{"compound": "In0.9375Ga0.0625As/GaAs0.125Sb0.875 heterojunction, (001) orientation, at the in-plane lattice constant of GaSb", "method": "HSE06 + spin-orbit coupling", "electron barrier from the first layer into the second [eV]": 0.714, "hole barrier from the first layer into the second [eV]": -0.517, "theoretical first layer's gap [eV]": 0.241, "theoretical second layer's gap [eV]": 0.438}
{"compound": "Au2InSn", "space_group": "Pmmn", "system": "started as Pmmn", "method": "MACE-MPA-0 (machine-learned potential)", "formation energy [eV/atom]": -0.21}
{"compound": "C14H12N2S4", "space_group": "P21/c", "method": "HSE", "theoretical band gap [eV]": 4.14}
{"compound": "amorphous Si0.4286N0.5714", "system": "As dopant on a N site (AsN), averaged over sites", "method": "HSE", "remark": "this method failed its lab check in oxides; a learned potential made the glass; the carrier often lies away from the defect", "transition level above valence band (0/-1) [eV]": 3.17, "transition level below conduction band (0/-1) [eV]": 1.04}
{"compound": "OsKOCl4", "space_group": "C2/m", "method": "r²SCAN+rVV10", "electron mass (at 4° from a) [m_e]": 4.1, "electron mass (at 4° from the normal to the ab plane) [m_e]": 13, "electron mass (along b) [m_e]": 21}
{"compound": "Sr2FeTaO6", "space_group": "Fm-3m", "method": "SCAN", "formation energy [eV/atom]": -2.98}
{"compound": "AuBaO2", "space_group": "C2/m", "method": "r²SCAN", "mean phonon frequency (Ba) [cm-1]": 93, "mean phonon frequency (Au) [cm-1]": 115, "mean phonon frequency (O) [cm-1]": 380}
{"compound": "Au2Mg4Ca", "space_group": "P42/mnm", "method": "r²SCAN", "unscreened plasma energy of free electrons [eV]": 5.03, "least unscreened plasma energy over polarisations [eV]": 4.55, "lowest plasmon [eV]": 9.14, "plasmonic quality −ε1/ε2 at 633 nm": 1.3, "sunlight absorbed by an opaque piece [%]": 23, "daylight through a 10 nm film [%]": 28}
{"compound": "Ca2CoRu3Si4", "space_group": "P-4m2", "method": "r²SCAN", "quadrupole coupling size (Co) [MHz]": 23.6, "highest NQR line (Co) [MHz]": 5.07}
{"compound": "GaMnGeO5", "space_group": "Pnnm", "method": "HSE06, on the structure from r²SCAN+U", "electronic permittivity": 3.41}
{"compound": "CH7P7O4", "space_group": "Pc", "method": "LDA", "mean electron effective mass [m_e]": 2.58}
{"compound": "ordered SiTe0.5S1.5", "space_group": "P21", "method": "r²SCAN+rVV10", "density [g/cm³]": 2.92, "energy above competing phases [meV/atom]": 30, "cohesive energy [eV/atom]": 4.12}
{"compound": "C8H6Br2CuN2", "space_group": "C2/m", "method": "r²SCAN+rVV10", "energy above hull [meV/atom]": 248, "cohesive energy [eV/atom]": 4.92, "density [g/cm³]": 2.69}
{"compound": "NpY6O12", "space_group": "R-3", "method": "r²SCAN", "energy above hull [meV/atom]": 0.0, "cohesive energy [eV/atom]": 7.11, "density [g/cm³]": 6.00, "formation energy with spin-orbit coupling [eV/atom]": -3.800}
{"compound": "CaSc2TiO6", "space_group": "R3", "system": "at 600 K", "method": "r²SCAN", "lattice thermal conductivity (a) [W/(m K)]": 4.0, "lattice thermal conductivity (b) [W/(m K)]": 4.0, "lattice thermal conductivity (c) [W/(m K)]": 3.6}
{"compound": "Fe3OF5", "space_group": "P21", "method": "r²SCAN+U", "energy above hull [meV/atom]": 44, "density [g/cm³]": 4.35}
{"compound": "ordered Ag2GeTe2.5S0.5", "space_group": "Cm", "method": "GGA-PBEsol", "shear modulus (Hill average) [GPa]": 14.35, "Young's modulus (Hill average) [GPa]": 39.18, "highest zone-centre vibration of the computed cell [cm⁻¹]": 277.7, "energy of mixing from Ag2GeS3 and Ag2GeTe3 in the Cmc21 structure [meV/atom]": 16.95, "Poisson's ratio (Hill average)": 0.365, "longitudinal speed of sound in a polycrystal [km/s]": 3.350}
{"compound": "Ir2Zr4N", "space_group": "Fd-3m", "method": "r²SCAN", "electrons per atom (filled shells, Zr 4d)": 2.9, "band centre from the Fermi level (filled shells, Zr 4d) [eV]": -2.76, "electrons per atom (filled shells, Ir 5d)": 7.9, "band centre from the Fermi level (filled shells, Ir 5d) [eV]": -3.11, "electrons per atom (filled shells, N 2p)": 4.1, "band centre from the Fermi level (filled shells, N 2p) [eV]": -4.68}
{"compound": "marcasite-type RuSb2", "method": "LAK", "theoretical least direct gap [eV]": 0.65, "measured": "smallest direct gap 0.79 eV (orthorhombic marcasite-type, single crystal, along c, infrared reflectivity)"}
{"compound": "In3Pd4Ti", "space_group": "P4/mmm", "method": "r²SCAN", "electrons per atom (filled shells, Ti 3d)": 2.6, "band centre from the Fermi level (filled shells, Ti 3d) [eV]": -2.11, "electrons per atom (filled shells, Pd 4d)": 9.3, "band centre from the Fermi level (filled shells, Pd 4d) [eV]": -3.43, "electrons per atom (filled shells, In 5s)": 1.0, "band centre from the Fermi level (filled shells, In 5s) [eV]": -6.57}
{"compound": "BiAuSrBa", "space_group": "F-43m", "method": "GGA-PBEsol", "lowest optical phonon at the zone centre (negative if imaginary) [cm⁻¹]": 35.45, "birefringence (extraordinary less ordinary index)": 0.000}
{"compound": "PdSrTeO6", "space_group": "P312", "system": "300 K", "method": "r²SCAN", "lattice thermal conductivity within one 100 nm grain (a) [W/(m K)]": 8.5, "lattice thermal conductivity within one 100 nm grain (b) [W/(m K)]": 8.5, "lattice thermal conductivity within one 100 nm grain (c) [W/(m K)]": 3.1}
{"compound": "SnNaKS3", "space_group": "Cmcm", "method": "r²SCAN+rVV10", "energy above hull [meV/atom]": 69, "cohesive energy [eV/atom]": 3.47, "density [g/cm³]": 2.87, "formation energy with spin-orbit coupling [eV/atom]": -1.007}
{"compound": "ordered Ta0.5Nb0.5O2", "space_group": "Cmmm", "method": "r²SCAN, with independent particles", "film's extinction coefficient k at 193 nm": 1.44, "film's refractive index n at 193 nm": 2.11, "thickness for an optical density of 3 at 193 nm [nm]": 73}